Computed values

BeGeN₂ [#33] / r²SCAN, quasi-harmonic to first order, at constant pressure, with the electrons' part, if any / C_p(300 K) from r2SCAN 58.8 J/(mol K)
zinc orthoperiodate (Zn5I2O12) [#148] / r²SCAN, quasi-harmonic to first order, at constant pressure, with the electrons' part, if any / C_p(300 K) from r2SCAN 367 J/(mol K)
zinc metavanadate (ZnV2O6) [#60] / r²SCAN, quasi-harmonic to first order, at constant pressure, with the electrons' part, if any / C_p(300 K) from r2SCAN 166.5 J/(mol K)
orthorhombic palladium disulfide (PdS2) / r²SCAN+rVV10, quasi-harmonic to first order, at constant pressure / C_p(300 K) from r2SCAN 65.7 J/(mol K); vs experimental value: heat capacity 65.9 J/(mol K) (298.15 K)
ZrScN₂ [#166] / r²SCAN, quasi-harmonic to first order, at constant pressure, with the electrons' part, if any / C_p(300 K) from r2SCAN 78.8 J/(mol K)
aluminum tantalate (AlTaO4) [#12] / r²SCAN, quasi-harmonic to first order, at constant pressure, with the electrons' part, if any / C_p(300 K) from r2SCAN 105.6 J/(mol K); vs experimental value: heat capacity 97.08 J/(mol K) (polycrystal, 273 K, DSC)
terbium niobate (TbNbO4) [#15] / r²SCAN, quasi-harmonic to first order, at constant pressure, with the electrons' part, if any / C_p(300 K) from r2SCAN 115.8 J/(mol K)
strontium disulfide (SrS2) [#127] / r²SCAN, quasi-harmonic to first order, at constant pressure / C_p(300 K) from r2SCAN 70.5 J/(mol K)
NaKTe [#62] / r²SCAN+rVV10, quasi-harmonic to first order, at constant pressure, with the electrons' part, if any / C_p(300 K) from r2SCAN 75.3 J/(mol K)
rubidium hydroxide (RbOH) [#36] / r²SCAN+rVV10, quasi-harmonic to first order, at constant pressure, with the electrons' part, if any / C_p(300 K) from r2SCAN 56.4 J/(mol K)
barium hexafluorogermanate (BaGeF6) [#166] / r²SCAN, quasi-harmonic to first order, at constant pressure / C_p(300 K) from r2SCAN 168.8 J/(mol K)
Ag3Sn [P63/mmc] / r²SCAN, quasi-harmonic to first order, at constant pressure, with the electrons' part, if any / C_p(300 K) from r2SCAN 104.8 J/(mol K)
cadmium hydroxide (Cd(OH)2) [#31] / r²SCAN+D4, quasi-harmonic to first order, at constant pressure, with the electrons' part, if any / C_p(300 K) from r2SCAN 80.0 J/(mol K)
Al₉Co₃Y₂ [#63] / r²SCAN, quasi-harmonic to first order, at constant pressure, with the electrons' part, if any / C_p(300 K) from r2SCAN 316 J/(mol K)
wolframite indium tantalate (InTaO4) / r²SCAN, quasi-harmonic to first order, at constant pressure, with the electrons' part, if any / C_p(300 K) from r2SCAN 114.0 J/(mol K)
ordered Hf₀.₅Ti₀.₅Re [#225] / r²SCAN, quasi-harmonic to first order, at constant pressure / C_p(300 K) from r2SCAN 48.6 J/(mol K)